- LiO3Br (R3m): HSE06 theoretical bandgap energy 5.5 eV
- NbTa2Si (I-4): PBE density 11.74 g/cc, cohesive energy per atom 7.36 eV atom⁻¹
- C (R-3m), -3% biaxial strain in the (0001) plane: rev-vdW-DF2 volume 8 Å^3/atom; vs lab value: unstrained C (Fd-3m): volume = 5.67 Å³/atom (293 K, diffraction)
- Mo3Nb (P4/mmm): PET-OMat-S (machine-learned potential) (remark: without LO-TO splitting) maximum zone-center phonon frequency (no LO-TO splitting) 263 cm-1
- NiI2 (Pnma): r2SCAN+rVV10 density 6.04 g/cc, formation energy ΔE_cp relative to the most competing phases 36 meV per atom, cohesive energy per atom 2.91 eV atom⁻¹; vs lab value: NiI2 (R-3m): cohesive energy = 2.48 eV per atom (heats of formation); NiI2 (hexagonal, R-3m): density = 5.83 g/cm³
- β-cristobalite SiO2 (I-42d), -4.5% biaxial strain in the (110) plane, other dimensions held: GLLB-SC theoretical bandgap energy 10.6 eV; vs lab value: unstrained SiO2 (phase not stated): band gap = 9.0 eV (300 K)
- Cd2HgS3 (P3m1): GLLB-SC m_e* 0.11 m_0
- SOF2 (P21): r2SCAN+D4 formation energy -1.6 eV atom⁻¹
- VW (Imma): r²SCAN minimum directional plasma frequency 5.77 eV, plasma frequency maximized over polarization directions 7.06 eV, rms electron velocity at the Fermi level 5.25 10⁵ m/s, resistivity–mean free path product 6.8 10⁻¹⁶ Ω m², resistivity–mean free path product along the most favorable axis 5.8 10⁻¹⁶ Ω m², resistivity scaling figure of merit ρ_0 × λ (worst axis) 8.3 10⁻¹⁶ Ω m²
- MoPdKF6 (P4/nmm): r2SCAN+U volume 17 Å^3/atom
- rocksalt ScN (Fm-3m): r²SCAN density 4.30 g/cc, formation energy ΔE_cp relative to the most competing phases -280 meV per atom, cohesive energy per atom 6.59 eV atom⁻¹; vs lab value: density = 4.21 g/cm³ (cubic, theoretical (fully dense) density), cohesive energy = 6.7 eV per atom (rock-salt)
- RbCsTeS2 (Pmn21): r2SCAN+rVV10 density 4.11 g/cc, formation energy ΔE_cp relative to the most competing phases 30 meV per atom, cohesive energy per atom 3.04 eV atom⁻¹
- SnAsSe3, nanosheet, +1.2% uniaxial strain in its plane, at right angles to a shortest lattice vector: r²SCAN electron affinity (EA) 4.5 eV
- Fe3Co2RhSi2 (P-4m2): r²SCAN volume 11 Å^3/atom
- Cu2GaAlO4 (P-3m1), (11-20) surface, 7.4 Å film: r2SCAN+D3(BJ)-ATM theoretical smallest direct gap 1.247 eV
- SnInHo2Ge (Cmmm): a learned potential, quasi-harmonic to first order, on a structure that the potential relaxed and DFT didn't MLIP-predicted CLTE at T = 300 K, averaged over the three axes 15.3 ppm/K, average Grüneisen parameter at 300 K from a machine-learning potential 1.80, α_V K_T (300 K, ML potential) 3.03 MPa/K, lattice thermal expansion coefficient (1/a)(da/dT) at 300 K with an ML potential 22.0 ppm/K, b-axis CTE at 300 K (ML potential) 23.8 ppm/K, α_c (300 K, MLIP) 0.1 ppm/K
- V2K4O7 (C2/m): r2SCAN+U volume 19 Å^3/atom
- ScCa2SbO6 (Fm-3m): r2SCAN+rVV10 net magnetic moment μ 0.0 μ_B/atom
- GdAl2Ge2 (P-3m1): PBE density 5.53 g/cc, formation energy ΔE_cp relative to the most competing phases -19 meV per atom, cohesive energy per atom 4.04 eV atom⁻¹, Fermi-level density of states 0.44 per eV per atom
- MgNiH6 (P42/mmc): r²SCAN volume 8 Å^3/atom
- PrNaO2 (I41/amd): HSE06 (remark: 4f levels left out) theoretical E_g^dir 4.86 eV
- α-Sn (Fd-3m), +3% biaxial strain in the (001) plane: GFN1-xTB (tight binding) lowest zone-center optical phonon frequency (negative if imaginary) 202.0 cm-1
- MnNaO4 (I41/a), no spin: r²SCAN density 3.05 g/cc, cohesive energy per atom 4.08 eV atom⁻¹
- ZrRb2Se3 (Cmc21): PBE net magnetic moment μ 0.0 μ_B/atom